## Al1 Li2 S4 Sc1 (No. 74)
HSE results
calculated direct gap Eg^dir: 2.75 eV
calculated electronic band gap Eg with SOC included: 2.74 eV

## Al4 In1 Se7 (No. 31)
HSE results
calculated direct gap Eg^dir: 1.20 eV

## C8H9NO6 (No. 2)
HSE results
calculated direct gap Eg^dir: 3.88 eV
calculated electronic band gap Eg with SOC included: 3.83 eV

## double perovskite Ba2MgWO6 (Fm-3m), on the r2SCAN structure
G0W0@r2SCAN, plus r2SCAN's shift by spin-orbit coupling results
calculated direct gap Eg^dir: 4.82 eV

## Ge1 O1 (No. 19)
HSE results
calculated direct gap Eg^dir: 1.68 eV
calculated electronic band gap Eg with SOC included: 1.67 eV
calculated density: 4.67 g cm⁻³
signed distance to the hull of all other phases (positive above): 177 meV atom⁻¹

## Ba1 O3 Sn1 (No. 15)
HSE results
calculated direct gap Eg^dir: 4.20 eV
calculated electronic band gap Eg with SOC included: 4.12 eV
calculated direct band gap with SOC: 4.20 eV
experiment: Ba1 O3 Sn1 (Pm-3m): smallest direct gap 3.5 eV (single crystal, onset of direct absorption, approximate, ellipsometry); Ba1 O3 Sn1 (perovskite, Pm-3m): band gap 3.1 eV

## Cd4SF6 (P42/nmc)
r²SCAN results
calculated direct gap Eg^dir: 2.45 eV

## S1 Zn1 (No. 186)
r²SCAN results
calculated direct gap Eg^dir: 2.71 eV
experiment: S1 Zn1 (sphalerite, F-43m): band gap 3.54 eV (298 K)

## Ba3 Br8 Pb1 (No. 139)
HSE results
calculated direct gap Eg^dir: 4.68 eV
calculated electronic band gap Eg with SOC included: 3.87 eV
calculated direct band gap with SOC: 3.87 eV

## Cu3 P1 Se4 (No. 121)
HSE results
calculated direct gap Eg^dir: 1.01 eV
experiment: Cu3 P1 Se4 (Pmn21): band gap 1.35 eV (optical band gap)

## Br8 In3 Mn1 Rb3 (No. 166)
HSE results
calculated direct gap Eg^dir: 3.67 eV

## Ag1 B9 Ba1 O15 (No. 161)
HSE results
calculated direct gap Eg^dir: 5.82 eV
calculated electronic band gap Eg with SOC included: 5.72 eV
calculated direct band gap with SOC: 5.72 eV

## O6 Pb2 Th1 Zr1 (No. 51)
HSE results
calculated direct gap Eg^dir: 3.57 eV
calculated density: 8.46 g cm⁻³
signed distance to the hull of all other phases (positive above): 100 meV atom⁻¹

## Li3UN3 (Pm-3m)
HSE results
calculated direct gap Eg^dir: 0.98 eV
calculated electronic band gap Eg with SOC included: 0.98 eV
calculated density: 6.17 g cm⁻³
signed distance to the hull of all other phases (positive above): -91 meV atom⁻¹

## C5H6AgN3O2 (No. 43)
r2SCAN+rVV10 results
calculated direct gap Eg^dir: 1.80 eV

## Ba2 In1 O6 Rh1 (No. 225)
HSE results
calculated direct gap Eg^dir: 1.36 eV